Calculated properties

We ran r²SCAN+rVV10 on V5CoSi2 (space group P-4m2) (partner: Cu(111)) and found that its r2SCAN+rVV10 work of adhesion Wad with Cu(111) is 3.49 J/m² and its wetting ratio Wad/2γ with Cu(111) (r²SCAN+rVV10) is 0.94.
When Fe6CoAu2 (space group I4/mmm, No. 139) is calculated with r2SCAN, the volume is 13.1 Å3/atom.
We ran r2SCAN on Sc2CoZn (space group Fm-3m, No. 225) and found that its plasma frequency ωp is 4.56 eV, its RMS Fermi velocity is 5.13 ×10⁵ m/s, its ρ·λ is 12.9 ×10⁻¹⁶ Ω m² and its current spin polarisation P is 57 %.
We ran r²SCAN+rVV10 on MgHg2CdTe4 (space group I-42m, No. 121) and found that its bulk modulus B0 is 42 GPa.
When TaPd2Pt4 (space group C2/m, No. 12) is calculated with r2SCAN, the maximum ρλ over the transport axes is 20.2 ×10⁻¹⁶ Ω m².
We ran r2SCAN on TiPdAu4 (space group C2/m) and found that its volume is 16.6 Å3/atom.
When Sr(OH)I (space group C2/m, No. 12) is calculated with r²SCAN shifted to the HSE06 gap, the photon energy hν at the 1 per micron onset of direct absorption is 5.10 eV, the calculated blueshift of the absorption onset from the bandgap is 0.17 eV, the photon energy hν at the 10 per micron onset of direct absorption is 5.83 eV, the linear absorption coefficient (direct transitions, 589 nm) is 0.00 per μm and the theoretical maximum power conversion efficiency of a 0.5 μm thick solar cell from direct absorption is 0.0 %.
We ran r2SCAN on La2In3 (space group P4/mbm) and found that its reflectance at a wavelength of 450 nm is 55 %, its reflectance at a wavelength of 550 nm is 55 %, its reflectance at a wavelength of 633 nm is 59 % and its reflectance at a wavelength of 650 nm is 59 %.
When RbPdAlF6 (space group Pnma) (at 300 K) is calculated with r2SCAN, the median free path of the heat carriers is 1.1 nm, the median phonon group velocity (heat-carrying modes) is 1.7 km/s and the κ-weighted median phonon relaxation time is 0.62 ps.
We ran r²SCAN+rVV10 on AlVO4 (space group R-3, No. 148) (temperature: 300) and found that its largest eigenvalue of κ_lat (r2SCAN, phonon BTE, T = 300 K) is 14.22 W m⁻¹ K⁻¹, its average lattice thermal conductivity κL at room temperature without isotope scattering (Boltzmann transport equation, r2SCAN) is 10.66 W m⁻¹ K⁻¹, its 4-phonon to total scattering rate ratio for heat-carrying modes (phonon BTE, r2SCAN, 300 K) is 7.9 %, its phonon mean-free-path at a normalised accumulated thermal conductivity of 0.5 at room temperature (Peierls–Boltzmann equation, r²SCAN) is 34.2 nm, its phononic thermal conductivity κph parallel to the crystallographic a axis at room temperature from the BTE at the r2SCAN level is 14.22 W m⁻¹ K⁻¹ and its phonon thermal conductivity along b at room temperature from r²SCAN Boltzmann transport calculations is 14.22 W m⁻¹ K⁻¹.
We ran r²SCAN+rVV10 on C3H9Cl3N2Si (space group P21/c) and found that its silicon electric field gradient (Vzz) is -4.76 ×10²¹ V/m² and its EFG asymmetry (Si) is 0.59.
When the interface between Sr(111) and Al-terminated 211 MAX-type V2AlC(0001) is calculated with r²SCAN+rVV10, the W_sep is 1.50 J/m², the min(W_sep, 2γ_metal) is 0.86 J/m², the Young contact angle θY is 0 degrees and the interfacial spacing d is 2.82 Å.
When CeMnON (space group Pmc2_1, No. 26) is calculated with r2SCAN, the energy above the ground-state hull is 243 meV atom⁻¹, the cohesion energy is 5.55 eV per atom and the theoretical density is 6.43 g/cm3.
We ran r2SCAN on lakargiite (CaZrO3) and found that its calculated smallest valence-to-conduction band separation at the same k-point is 4.58 eV.
We ran r²SCAN+rVV10 on Ba2Y3S6 (space group C2/m, No. 12) and found that its N(EF) is 0.25 per eV per atom.
We ran r²SCAN+rVV10 on Ir6GaAl5 (space group Cmmm, No. 65) (same cell size and shape as Co6GaAl5) and found that its calculated band gap Eg is 0.00 eV.
We ran r²SCAN with HSE06 band edges on F incorporated on the S sublattice in AgHg2GaS4 (space group I-42m, No. 121) (in the growth limit that most favours this defect) (remark: further charges may be stable) and found that its formation energy E_f of the defect with charge +1 for a Fermi level at the top of the valence band is -0.18 eV and its formation energy E_f of the defect with charge -1 for a Fermi level at the top of the valence band is 2.19 eV.
When TiCrB2 (space group Amm2, No. 38) is calculated with r2SCAN, the bulk modulus B0 is 262 GPa.
When Mn3ZnN antiperovskite (element: N) is calculated with r2SCAN, the avg. screening shift (N 1s) is 0.04 eV.
We ran r2SCAN on Sc5Ti5Sn6 (space group Amm2, No. 38) and found that its minimum titanium–tin bond distance d_min is 2.81 Å, its Ti–Ti nearest-neighbor distance is 2.84 Å and its minimum scandium–tin bond distance d_min is 2.85 Å.
When the (100) facet of BaPd2InGe (space group P4/nmm, No. 129) (6.7 Å slab) is calculated with PBEsol, the calculated band gap Eg is 0.00 eV.
When the (11-20) facet of SrNiF6 (space group R-3m, No. 166) (7.1 Å slab) is calculated with r²SCAN+rVV10, the surface electron affinity (EA) is 7.28 eV.
When the (121) surface of Sr4BiSbTe (space group I212121) is calculated with r²SCAN+rVV10 (remark: perhaps lowered by a distortion), the E_surf is 0.71 J/m².
We ran r2SCAN on ScAlB3 (space group Cmcm, No. 63) and found that its Sc 3d partial density of states at the Fermi level per eV per Sc atom is 0.54, its Al 3p partial density of states at the Fermi level per eV per Al atom is 0.076 and its B 2p partial density of states at the Fermi level per eV per B atom is 0.11.
We ran r2SCAN on AuS (space group C2/c, No. 15) and found that its unscreened Drude ħω_p is 4.61 eV, its lowest of the three principal unscreened plasma energies is 1.84 eV, its lowest plasmon energy is 14.12 eV, its solar absorptance αs (opaque) is 53 % and its bandwidth of hyperbolic dispersion is 1.85 eV.
When holes in α-Hf2O(PO4)2 (space group C2/m) is calculated with HSE06+SOC, the maximum S²σ/τ at room temperature is 11 ×10¹⁰ W/(m K² s), the maximum S²σ/τ at 600 K is 19 ×10¹⁰ W/(m K² s) and the maximum S²σ/τ at 900 K is 21 ×10¹⁰ W/(m K² s).
We ran r²SCAN+rVV10 on BaZr(BO3)2 (space group R-3c, No. 167) and found that its magnetic moment per atom is 0.00 μB per atom.
When MoS2 (space group P6_3mc, No. 186) is calculated with r²SCAN+rVV10 (remark: without LO-TO splitting), the highest optical phonon frequency at Γ is 408 cm-1. In experiments on MoS2 (P63/mmc), the highest zone-centre phonon is 470 cm⁻¹ (300 K, infrared reflectivity).
When C8H4CaO4 (space group P2_1/c, No. 14) is calculated with r²SCAN+rVV10, the energy above the ground-state hull is 173 meV atom⁻¹, the cohesion energy is 5.76 eV per atom and the theoretical density is 1.71 g/cm3.
When YGaN2 (space group P-4m2) (-0.5% uniaxial strain along [100]) is calculated with LDA, the volume is 14.0 Å3/atom.
We ran an optimally tuned hybrid (PBE-based) on ZnGeTeO6 (space group P312) and found that its tuned SR EXX fraction is 25.8 % and its spread Ω of the Wannier function used in the optimal tuning is 0.84 Å².
We ran PBEsol on B1 YSb and found that its C12 is 16.64 GPa, its C44 is 24.12 GPa and its highest Γ-point phonon frequency of the simulation cell is 174.7 cm-1.